Computed values

[DFT-PBEsol] BaCd2P2 [P-3m1]: calculated E_g (direct) = 0.828 eV [observed: band gap = 1.51 eV (extrapolated with Varshni's formula, for 0 K, by photoluminescence)]
[r²SCAN+rVV10] CuS2Sc [P3m1]: theoretical density = 4.00 g/cm^3, decomposition energy (negative if stable) = -30 meV per atom, cohesive energy (E_coh) = 5.13 eV/atom
[r²SCAN+rVV10] IO2PbSb [Cmcm]: magnetic moment per atom = 0.0 μB per atom
[DFT-PBE] NaYF4 [I41/amd]: ΔH_f = -3.7 eV/atom [observed: NaYF4 (alloy, P-6): formation enthalpy = -2311 kJ/mol (298 K, oxide melt solution calorimetry)]
[r²SCAN+rVV10, averaged at 300 K] KInTe2 [I-4m2]: average effective mass of holes = 0.81 m_0
[PBE+D3(BJ)] HAlO2 [Pmn21], -1.5% biaxial strain in the (001) plane: calculated electronic band gap = 6.2 eV
[PET-MAD-S 1.6 (machine-learned potential)] NaCl-type SeY, -2% biaxial strain in the (001) plane: strain-induced change in total energy = 12.59 meV per atom, ⟨σ_∥⟩ (tension positive) = -4.473 GPa
[DFT-PBEsol] shandite-type Ni3S2Sn2, at 7.5 GPa: volumetric change = -6.852 %
[LAK] CsCl-type AgLi [Pm-3m]: average DOS within approximately ±0.2 eV of the Fermi level = 0.294 states/eV per atom, mean Fermi velocity ⟨v_F⟩ = 10.39 10⁵ m/s
[DFT (LDA)] CuAu-ordered Ga0.5Al0.5N [P-4m2]: atomic volume = 11 Å^3/atom
[DFT-r2SCAN] Eu2H6Mg [P-3m1]: calculated direct gap E_g^dir = 0.71 eV
[DFT (LDA)] CdBr2, sheet, two layers, turned 180°, Br over Br: interlayer binding energy of the bilayer = 0.056 J m-2
[PET-MAD-S 1.6 (machine-learned potential)] LaRuGa [P4/nmm]: atomic volume = 23 Å^3/atom
[r²SCAN+rVV10] Cl4LaNa [P3], no spin: theoretical density = 3.53 g/cm^3, cohesive energy (E_coh) = 4.39 eV/atom
[DFT-PBEsol] CGaHfNb [P3m1]: atomic volume = 15 Å^3/atom
[r²SCAN+rVV10 with independent particles and r²SCAN+rVV10's gap] Br6Ge2Ra [Cmmm]: electronic contribution to the relative permittivity at the independent-particle level = 7.62, polarization anisotropy of the absorption onset = 0.19 eV
[DFT-r2SCAN] TiNbCo6 [P-6m2] (remark: without LO-TO splitting): highest optical phonon frequency at Γ = 310 cm⁻¹
[DFT-r2SCAN] KSi3O2N3 [R3]: ΔH_f = -1.7 eV/atom
[DFT-r2SCAN] K2Ni3S2 [R-3m]: magnetic moment per atom = 0.0 μB per atom
[DFT-r2SCAN] CeNb4Ru5 [P4/m]: atomic volume = 17 Å^3/atom
[r²SCAN+rVV10] Cs2Sn2O3 [R-3m]: ΔH_f = -1.6 eV/atom
[DFT-PBEsol] rutile O2Sn, -0.5% uniaxial strain along [001]: lattice parameter a = 4.782 Å, length of lattice vector c = 3.200 Å, theoretical density = 6.839 g/cm^3, average nearest-neighbor distance ⟨d_NN⟩ = 2.069 Å, minimum first-shell coordination distance d_min of O = 2.069 Å, maximum first-shell bond length around oxygen = 2.070 Å [observed: unstrained O2Sn (P42/mnm): a = 4.737, c = 3.186 Å (powder, Guinier X-ray diffraction); unstrained O2Sn (cassiterite, P42/mnm): density = 7 g/cm³ (synthetic)]
[DFT-r2SCAN] GaMn2Ti [Fm-3m]: bulk modulus B_0 = 85 GPa
[DFT-r2SCAN] LiIr2Zn [P-6m2]: atomic volume = 14 Å^3/atom
[r²SCAN+rVV10] HfSeI [P42/mmc]: atomic volume = 27 Å^3/atom
[the study of a defect (r²SCAN+rVV10, against HSE06's band edges, with one trapped carrier's self-interaction removed)] LiRbS [P4/nmm], Rb vacancy (VRb): defect formation energy at mid-gap under the most favorable growth conditions = -0.21 eV
[r²SCAN+rVV10] Ag2O2Pb [C2/c]: calculated direct gap E_g^dir = 1.76 eV
[DFT-PBE] CdGeSc [P63mc]: calculated electronic band gap = 0.0 eV
[DFT-r2SCAN] KCuH3 [Pm-3m]: atomic volume = 10 Å^3/atom
[r²SCAN, for the best-conducting or the mean polarisation] cubic Al3Zr: lowest plasmon energy for the most conductive or the average polarisation = 16.36 eV
[r²SCAN+rVV10] Ca3Sb3Y [R3c]: K = 48 GPa, shear modulus = 31 GPa, E = 76 GPa
[r²SCAN+SOC] CaMg2 [P6/mmm]: atomic volume = 29 Å^3/atom [observed: CaMg2 (P63/mmc): volume = 28.62 Å³/atom (diffraction)]